First-principles data

## Hf6SeS5 (space group P-62m)
LDA results
remark: doubtful: it includes the strain energy of another functional's geometry
energy of mixing from HfSe and HfS in the P63/mmc structure: 10.01 meV/atom

## KRuO3 (space group P21/m)
TPSS results
density of states within about 0.2 eV of the Fermi level: 0.434 states/eV per atom
spin polarisation near the Fermi level: 92.96 %
largest spin moment on one atom: 0.601 μB

## BiFr4AsP4 (space group Fmm2, No. 42)
PBEsol results
volume: 39.6 Å³/atom

## Lu2BeO4 (space group Fd-3m)
HSE06 results
calculated least direct gap: 3.59 eV

## intermetallic HfPd2Au (space group P4/mmm, No. 123)
r2SCAN results
resistivity times mean free path along worst axis: 20.3 ×10⁻¹⁶ Ω m²

## Rb4Ge(P2Se6)2 (space group Pca21)
BLYP results
remark: it relaxed far from the starting structure
formation energy: -0.56 eV/atom

## Au (001)/polar orthorhombic hafnia-type ZrO2 (110)
r2SCAN+rVV10 results
spacing: 2.32 Å

## bismuth titanium oxide (Bi4Ti3O12) (space group C2/m, No. 12)
r2SCAN results
r2SCAN gap without the coupling: 2.23 eV
experiment: Bi4Ti3O12 (phase not stated): band gap = 3.1 eV

## cesium iridium oxide (Cs4IrO4) (space group C2/m, No. 12)
HSE06 results
formation energy: -1.15 eV/atom

## intermetallic Ti3Nb2Mn6Al (space group P-3m1, No. 164)
r2SCAN results
density: 6.45 g/cm³
cohesive energy: 4.29 eV/atom
states at Fermi level: 0.56 per eV per atom

## barium hafnium sulfide (Ba2HfS4) (space group I4/mmm, No. 139)
HSE06 results
electronic permittivity: 5.80
refractive index: 2.41
birefringence: 0.091
reflectance below the gap: 0.171
electronic polarisability: 28.0 Å³ per formula unit

## intermetallic ZrCoPt2 (space group P4/mmm, No. 123)
r2SCAN results
shear modulus: 108 GPa
Young's modulus: 276 GPa
Poisson ratio: 0.28
density: 14.6 g/cm³
hydrostatic bulk modulus: 207 GPa
universal anisotropy index: 0.29

## WO5Se (space group Cc, No. 9)
r2SCAN results
largest longitudinal e: 5.41 C/m²
largest longitudinal d: 25.1 pC/N
largest shear d: 47.2 pC/N
size of hydrostatic d: 22.9 pC/N
largest longitudinal g: 199 mV m/N
largest thickness coupling k2: 34.1 %

## lanthanum iron carbide (LaFe2C2) (space group I4/mmm, No. 139), +4.5% biaxial strain in the (001) plane, other dimensions held
HSE06 results
lowest optical phonon at the zone centre (negative if imaginary): 94.99 cm⁻¹

## calcium cobalt phosphide (CaCoP) (space group P4/nmm, No. 129)
r2SCAN+rVV10 results
reflectance (450 nm): 40 %
reflectance (550 nm): 48 %
reflectance (633 nm): 47 %
reflectance (650 nm): 46 %

## titanium tin carbide (Ti6Sn2C) (space group P-3m1, No. 164)
r2SCAN results
formation energy: -0.54 eV/atom

## In5P3S3 (space group Pmm2)
r2SCAN results
shear modulus: 18 GPa
Young's modulus: 47 GPa

## sodium nitride (Na3N) (space group Pnma, No. 62)
r2SCAN results
interband ε2 (3 eV): 5.9
interband ε2 (5 eV): 2.1

## TiTaNi2Si2 (space group Amm2)
HSE06 results
density of states within about 0.2 eV of the Fermi level: 0.351 states/eV per atom

## SnHgCu2SeS2Te (space group Cm, No. 8)
PBEsol results
longitudinal speed of sound in a polycrystal: 3.828 km/s
transverse speed of sound in a polycrystal: 1.837 km/s
elastic Debye temperature: 214.3 K

## yttrium magnesium sulfide (Y2MgS4) (space group Cmc2_1, No. 36)
r2SCAN results
elastic constant (C11): 161 GPa
elastic constant (C12): 40.6 GPa
elastic constant (C13): 40.5 GPa
elastic constant (C22): 117 GPa
elastic constant (C23): 55.6 GPa
elastic constant (C33): 127 GPa

## MgTi5O10 (space group P21/m)
r2SCAN+U results
volume: 11.6 Å³/atom

## intermetallic Sc2NiPt2Cu (space group Ibam, No. 72)
r2SCAN results
nearest neighbours (Ni–Pt): 2.56 Å
nearest neighbours (Pt–Cu): 2.59 Å
nearest neighbours (Sc–Pt): 2.73 Å

## Ga2SiS (space group I-42d, No. 122), Mn incorporated on the Ga sublattice, in the growth that favours it most
r2SCAN with HSE06 band edges results
remark: further charges may be stable
formation energy with Fermi level at valence band top (charge -1): 2.21 eV
formation energy with Fermi level at valence band top (charge -2): 4.63 eV

## AgGaO(SeO4) (space group C2/c)
r2SCAN shifted to the HSE06 gap results
calculated onset above band gap: 0.77 eV
onset of direct absorption at 10 per μm: 4.69 eV
direct absorption at 589 nm: 0.00 per μm
efficiency of an ideal solar cell 0.5 μm thick by direct absorption: 3.2 %

## intermetallic Y2HfGa5 (space group I4mm, No. 107)
optB88-vdW results
density of states within about 0.2 eV of the Fermi level: 0.485 states/eV per atom

## rubidium samarium actinium telluride (Rb2SmAcTe4) (space group P2/m, No. 10)
HSE06 results
remark: 4f levels left out
calculated band gap: 2.19 eV

## TmTc2 (space group P63/mmc)
r2SCAN results
plasma frequency: 4.05 eV
rms Fermi velocity: 3.07 ×10⁵ m/s
resistivity times mean free path: 11.0 ×10⁻¹⁶ Ω m²
lowest plasma frequency: 3.73 eV
highest plasma frequency: 4.20 eV
resistivity times mean free path along best axis: 10.5 ×10⁻¹⁶ Ω m²

## Mg3N2 (space group P-3m1)
HSE06 results
calculated band gap: 2.85 eV
experiment: Mg3N2 (Ia-3): band gap = 2.8 eV

## Pm-3m SrZrO3(110) on P63/mmc CaIn2P2(10-10)
r2SCAN+rVV10 with HSE06 band edges results
valence offset (film less substrate): -4.37 eV
conduction offset (film less substrate): -0.66 eV

## AlSiTe3 (space group P-31m, No. 162)
optPBE-vdW results
remark: without LO-TO splitting
highest zone-center phonon frequency: 481 cm-1

## rock-salt NaBr (space group Fm-3m, No. 225)
r2SCAN + SOC results
valence split off energy: 0.52 eV
valence spin splitting: 0.00 meV
valence spin splitting coefficient α: 0.00 eV Å
conduction spin splitting: 0.00 meV
conduction spin splitting coefficient α: 0.00 eV Å